DFT results

HSE06 gives Cs₂AgPdI₅ [P4/mmm, No. 123] a computed electronic band gap of 0.62 eV.
HSE06@PBE gives In₂GaAlO₆ [R3, No. 146] a computed electronic band gap of 3.79 eV.
r2SCAN+rVV10 predicts that CsInBr₃ [I4/m, No. 87] has a computed electronic band gap of 0.93 eV.
HSE06 predicts that HfNF [R3̄m, No. 166] has a computed electronic band gap of 3.64 eV.
r2SCAN+rVV10 gives Cu3BeI5 [P1] a computed electronic band gap of 2.67 eV.
HSE06@PBE gives Bi2O2Se [I4/mmm] (+2.25% biaxial strain in the (001) plane, other dimensions held) a computed electronic band gap of 0.90 eV.
HSE06 gives PbFCl-type LaOCl a computed electronic band gap of 5.62 eV.
PBEsol predicts that delafossite InCuO₂ [R3̄m, No. 166] has a computed electronic band gap of 0.36 eV.
HSE06@PBE predicts that GeSnO₂ [P4mm, No. 99] has a computed electronic band gap of 1.34 eV.
MS2 predicts that α-Hf (pressure: 4.5 GPa) has a computed electronic band gap of 0.00 eV. As measured, Hf (hcp, P63/mmc) at ambient pressure has a band gap of 0 eV (a metal, no gap).
HSE06 gives CsMg4Sb2P [P4/mmm] a computed electronic band gap of 1.35 eV.
HSE06 gives CaSn₂O₅ [Cmcm, No. 63] a computed electronic band gap of 3.24 eV.
HSE03 predicts that Zn4SSe2Te [Pmm2] (+1% uniaxial strain along [100]) has a computed electronic band gap of 1.94 eV.
HSE06@PBE gives wurtzite CdSe [P6₃mc, No. 186] (-1% equibiaxial strain in (0001)) a computed electronic band gap of 1.43 eV. In the lab, unstrained CdSe (hexagonal, P63mc) shows a band gap of 1.74 eV.
DD-RSH-CAM with spin-orbit coupling predicts that KLiTe [P6̄m2, No. 187] has a computed electronic band gap of 3.55 eV.
r²SCAN predicts that TaFeCoGe [F-43m] has a computed electronic band gap of 0.00 eV.
PBE0 gives Ba₅Pb₁₁F₃₂ [I4/mmm, No. 139] a computed electronic band gap of 6.47 eV.
r²SCAN gives TeOF₂ [P4₁, No. 76] a computed electronic band gap of 5.01 eV.
PBEsol gives half-Heusler HfNiSn a computed electronic band gap of 0.38 eV. Experimentally, it has a band gap of 0.22 eV (half-Heusler, approximate, undoped).
HSEsol gives CdHgS₂ [P4̄m2, No. 115] a computed electronic band gap of 1.15 eV.
HSE06@PBE predicts that B1 PbSe (ε_[001] = +1.5%, uniaxial) has a computed electronic band gap of 0.57 eV. When unstrained PbSe (halite, Fm-3m) is measured, the band gap is 0.27 eV.
PBE gives BaPr₃O₄N [Cmc2₁, No. 36] (remark: 4f levels left out) a computed electronic band gap of 1.67 eV.
DD-r2SCANH predicts that Sc₂S₃ [C2/m, No. 12] has a computed electronic band gap of 2.16 eV. In the lab, Sc2S3 (Fddd) shows an optical gap of 2.53 eV (at an unstated temperature, by diffuse reflectance, on a powder).
r²SCAN predicts that CuCdF₄ [I4/mcm, No. 140] has a computed electronic band gap of 2.26 eV.